{"compound": "OsIn2", "space_group": "Fddd, No. 70", "method": "r²SCAN", "remark": "doubtful: it includes the strain energy of another functional's geometry", "ΔHf [eV atom⁻¹]": 0.29}
{"compound": "CaSc2I6", "space_group": "P-1", "method": "r2SCAN+rVV10", "ΔHf [eV atom⁻¹]": -1.48}
{"compound": "Cd6SeTe5", "space_group": "R3, No. 146", "method": "PBEsol+D3(BJ)", "remark": "doubtful: it includes the strain energy of another functional's geometry", "ΔHf [eV atom⁻¹]": -0.28}
{"compound": "β-silver monoiodide", "observed": "formation enthalpy = -62 kJ/mol (at 298 K, from a thermochemical table)", "method": "optB88-vdW", "ΔHf [eV atom⁻¹]": -0.20}
{"compound": "Ti6AlSb2", "space_group": "P-62m, No. 189", "method": "r²SCAN", "ΔHf [eV atom⁻¹]": -0.47}
{"compound": "Sc6C4O", "space_group": "C2/m", "method": "r²SCAN", "ΔHf [eV atom⁻¹]": -1.14}
{"compound": "NaLiIn2Se4", "space_group": "I-4, No. 82", "method": "LDA", "remark": "doubtful: it includes the strain energy of another functional's geometry", "ΔHf [eV atom⁻¹]": -0.78}
{"compound": "SrCaPd2Si2", "space_group": "P4mm, No. 99", "method": "vdW-DF-C09", "ΔHf [eV atom⁻¹]": -0.72}
{"compound": "LiSc3As2TeS", "space_group": "P21/m", "method": "r²SCAN", "ΔHf [eV atom⁻¹]": -1.62}
{"compound": "Bi3Sb2Te2", "space_group": "C2/m, No. 12", "method": "r2SCAN+rVV10", "ΔHf [eV atom⁻¹]": -0.04}
{"compound": "alpha-PbAlO(BO3)", "method": "r²SCAN", "ΔHf [eV atom⁻¹]": -2.53}
{"compound": "VW3C4", "space_group": "Fmm2", "method": "PET-OMat-S (machine-learned potential)", "ΔHf [eV atom⁻¹]": -0.21}